Computed values

orthorhombic Fr2KInSb2 in Ibam | r2SCAN+rVV10 | size of the Sb NMR quadrupolar coupling CQ 335 MHz | max. NQR freq. (Sb) 100 MHz
Cs2NaErCl6 in Fm-3m, electrons | r2SCAN with spin–orbit coupling | thermopower S with 1e+18 carriers/cm³ at 900 K -770 uV/K | thermopower S with 1e+19 carriers/cm³ at 900 K -572 uV/K | thermopower S with 1e+20 carriers/cm³ at 900 K -375 uV/K | thermopower S with 1e+21 carriers/cm³ at 900 K -185 uV/K
Y2Ni5Ge3 in Cmc21 | r²SCAN | computed band gap Eg 0.00 eV
tetragonal YSc3Mg4 in P4/mmm | r²SCAN | saturation magnetization 0.026 T | spin polarization at EF -7 %
rhombohedral Mg2HfNi9 in R-3m | r2SCAN with spin–orbit coupling | magneto-crystalline anisotropy energy density K_MCA -0.29 MJ/m³ | MCA energy -0.031 meV per magnetic atom | spin magnetization 0.22 T
monoclinic Mn3Te2Se2 in C2/m | r²SCAN | density of states at the Fermi energy including spin-orbit interaction 0.40 per eV per atom
thortveitite-type Mg2As2O7 | HSE | atomic volume 11.8 Å³ per atom [measured: volume = 11.77 Å³/atom (diffraction)]
tetragonal Cu2AuSbSe4 in I-42m | PET-OMat-S (machine-learned potential) | atomic volume 24.7 Å³ per atom
monoclinic Ta10W in C2/m | r²SCAN | worst-axis ρ0λ 6.85 ×10⁻¹⁶ Ω m²
orthorhombic NiCu5 in Cmmm | r²SCAN | magnetization M 0.00 μ_B/atom
triclinic Ru2As2TeSe in P-1, same cell size and shape as Fe2As2TeSe | GGA-PBEsol (remark: doubtful) | hole effective mass mh* harmonically averaged over directions 0.469 mₑ
glassy germanium-antimony-tellurium (6 at.% Ge, 6 at.% Sb and 88 at.% Te) | r2SCAN+rVV10 (remark: a learned potential made the glass) | vibrational specific heat (harmonic, T = 500 K) 0.200 J/g·K | vibrational specific heat (harmonic, T = 600 K) 0.200 J/g·K
orthorhombic Rh5ZnB2 in Immm | r²SCAN | stiffness matrix element C11 300 GPa | stiffness matrix element C12 154 GPa | stiffness matrix element C13 200 GPa | stiffness matrix element C22 406 GPa | stiffness matrix element C23 177 GPa | stiffness matrix element C33 306 GPa
α-AgGaO2 in R-3m, Pd substituting for Ga, 1 in 7 | PBEsol+DMFT | maximum long-time d-shell magnetic moment in the paramagnetic phase 0.747 μ_B | largest instantaneous d-electron local moment 1.198 μ_B
rhombohedral V4W in R-3m | r²SCAN | R at λ = 450 nm 53 % | R at λ = 550 nm 54 % | R at λ = 633 nm 55 % | R at λ = 650 nm 55 %
monoclinic C11H15Cl2NO2 in P21 | r2SCAN+rVV10 | shear modulus G 4.7 GPa | modulus of elasticity 12.3 GPa | Poisson's ratio σ 0.33 | density ρ 1.45 g/cm^3 | B 10.6 GPa | universal anisotropy index A^U 1.3
tetragonal Sc5Ir4Zn in P4/mmm | r²SCAN (remark: metallic, and in good metals electrons carry most of the heat) | bulk modulus divided by modulus of rigidity 1.89 | longitudinal sound velocity 4.93 km/s | transverse acoustic velocity 2.75 km/s | mean acoustic wave velocity 3.06 km/s | T_Debye 355 K | lower limit of lattice thermal conductivity 0.88 W/m·K
monoclinic UMoO6 in P21/c | HSE | computed band gap Eg 4.17 eV
orthorhombic Ba2SiO4, single point on the r2SCAN geometry | B3LYP | computed lowest direct bandgap 6.84 eV
triclinic Nb6V3O11 in P1 | r2SCAN+DMFT at 600 K with no U on the anions, paramagnetic, at long wavelengths | long-wavelength refractive index from DMFT 3.29
monoclinic NiSeO2 in Pm | r2SCAN+U | volume dependence of the magnetic moment, ∂ln m/∂ln V 0.24 | B 46.4 GPa
tetragonal GeO2, conduction electrons | r2SCAN with spin–orbit coupling | thermopower S with 1e+18 carriers/cm³ at 600 K -414 uV/K | thermopower S with 1e+19 carriers/cm³ at 600 K -223 uV/K | thermopower S with 1e+20 carriers/cm³ at 600 K -76 uV/K
NiCo4VS8 in R3m | r2SCAN shifted to the HSE06 gap | computed absorption threshold measured from the band-gap energy 0.20 eV | optical absorption edge at 10 μm⁻¹ (direct transitions only) 0.92 eV | direct-transition absorption coefficient α(589 nm) 49 per μm | photovoltaic efficiency limit of a 0.5 μm film from direct optical transitions 14.6 %
ZrTi2Te4 in C2/m | r2SCAN+rVV10 | Vzz(Zr) -8.40 ×10²¹ V/m² | Zr quadrupolar asymmetry parameter ηQ 0.77 | size of the Zr NMR quadrupolar coupling CQ 35.8 MHz | max. NQR freq. (Zr) 9.83 MHz | Vzz(Ti) -2.77 ×10²¹ V/m² | Ti quadrupolar asymmetry parameter ηQ 0.52
CuSe2 (010) deposited on rhombohedral Al2O3 (01-12) | r2SCAN+rVV10 (remark: this method failed a lab check: work of separation) | separation work 0.434 J m⁻²
orthorhombic Na4AgF5 in Immm, Ag_i center | HSE | ε(−/+) − Ev 2.67 eV | Ec − ε(−/+) 1.01 eV
triclinic Li2CaRuCl8 in P-1 | r2SCAN+rVV10 | computed lowest direct bandgap 0.60 eV
orthorhombic In2GaBSb2As2 in Pmm2, same cell size and shape as In2GaBSb2P2 | GGA-PBEsol | frequency of the lowest Γ-point optical mode (negative values denote imaginary frequencies) 19.71 cm^-1
bixbyite Y2O3, V_O× center, neutral charge state | HSE (remark: this method missed its lab check) | formation energy E_f for μ = ½E(isolated O2) 6.71 eV
trigonal Zn2Hg2SSe3 in P3m1, ε_biax = +1.6% in the (0001) plane | GAM | computed band gap Eg 0.00 eV
tetragonal MoOF4 in P4/n, window: 700 1400 | HSE06+D3 | wavenumber of the most intense Raman band in the 700–1400 cm⁻¹ region at the HSE06 level 1031 cm^-1 | Raman scattering efficiency of the strongest peak in the 700–1400 cm⁻¹ range (HSE06) 193.6 10⁻⁹ per cm and steradian | total Raman scattering efficiency in the 700–1400 cm⁻¹ range (HSE06, LO modes excluded) 247.8 10⁻⁹ per cm and steradian | integrated intensity of the strongest Raman peak between 700 and 1400 cm⁻¹ relative to the whole spectrum (HSE06) 52 % | ω_max(Γ) in HSE06 without LO-TO splitting 1036 cm^-1
rhombohedral YScPd4Sn2 in R-3m, In_Sn center, substitution level 1/8 | r²SCAN | unit-cell parameter a 4.658 Å | length of lattice vector c 23.59 Å | mean distance between the dopant and its 14 nearest neighbours 3.066 Å | volume change per atom -0.113 %